With r2SCAN+rVV10 with HSE06 band edges, we obtain for an orthorhombic Bi2GeO5 (100)/tetragonal Ba3SiO5 (110) stack a valence offset (film less substrate) of -0.25 eV.

Calculations on the (120) face of Cs2AgH2I2F3 (C2) with r2SCAN+rVV10 yield a surface energy of 0.25 J/m2.

With a fit to the RPA's screening (on r2SCAN's bands), we obtain for C4H11NBr2 (Pnma) an inverse range of the screening of 1.24 Å⁻¹.

With r2SCAN+U, we obtain for Ca2MnFeO5 (calcium manganese iron oxide) (Pnma) a largest spin moment within a sphere of 3.67 μB, a mean spin splitting in the top 1 eV of filled states of 0.012 eV, a mean spin splitting in the bottom 1 eV of empty states of 0.005 eV and a best other order less best altermagnet of 4.6 meV per magnetic atom.

Calculations on intermetallic Sc2RhPtGa4 (Amm2) with DFT (r2SCAN) yield a formation energy of -0.88 eV/atom.

With r2SCAN+rVV10, we obtain for hexagonal CuI (0001)A on hexagonal MoSe2 (0001) a work of separation of 0.295 J/m², a shortest distance across of 2.49 Å and an interface dipole of 0.649 eV.

With r2SCAN with HSE06 band edges, we obtain for F-site S (S_{F}) in KCaF3 (potassium calcium fluoride) (Pnma) (8d site (0.21, 0.54, 0.71)) (remark: further charges may be stable) a transition level above valence band (+3/+2) of 2.37 eV, a transition level below conduction band (+3/+2) of 6.60 eV, a transition level above valence band (+2/+1) of 2.71 eV, a transition level below conduction band (+2/+1) of 6.25 eV, a transition level above valence band (+1/0) of 3.45 eV and a transition level below conduction band (+1/0) of 5.51 eV.

Calculations on C40 NbSi2 (P6222) with r2SCAN+rVV10 yield a bulk modulus of 187 GPa. In the lab, it shows a bulk modulus of 191.5 GPa (single crystal, resonant ultrasound spectroscopy).

With DFT (r2SCAN), we obtain for Sc8Ge3SbTe4 (R-3m) an elastic constant (C11) of 131 GPa, an elastic constant (C12) of 38.2 GPa, an elastic constant (C13) of 45.9 GPa, an elastic constant (C33) of 120 GPa, an elastic constant (C44) of 53.9 GPa and an elastic constant (C14) of -13.7 GPa.

With DFT (r2SCAN), we obtain for intermetallic Hf2ZrNb (P4/mmm) a width of hyperbolic range of 0.00 eV and a mean interband ε2 from 800 to 2500 nm of 44.

With DFT (r2SCAN), we obtain for the (11-20) surface of BaSn5 (P6/mmm) (ending in BaSn5 over BaSn5) a work function of 3.67 eV.

Calculations on intermetallic CrAu2 (I4/mmm) (ε_[001] = -1.2%, uniaxial) with MACE-MPA-0 (machine-learned potential) yield an energy relative to the unstrained cell of 0.914 meV/atom and a uniaxial stress, positive in tension of -1.436 GPa.

With DFT (r2SCAN), we obtain for Mg2CdZnS4 (magnesium cadmium zinc sulfide) (Amm2) a formation energy of -1.27 eV/atom.

Calculations on gamma-Ni31Si12 with HSEsol yield a formation energy of -0.54 eV/atom. When it is measured, the formation enthalpy is -1850 kJ/mol, or -0.4459 eV/atom.

With DFT (r2SCAN), we obtain for SrAu2Al3 (C2/m) a states at the Fermi level of 0.37 per eV per atom.

Calculations on YS2 (yttrium sulfide) (Immm) with DFT (r2SCAN) yield a density of 3.73 g/cm³, an energy above competing phases of 30 meV/atom and a cohesive energy of 5.31 eV/atom. In the lab, YS2 (phase not stated) shows a density of 4.25 g/cm³.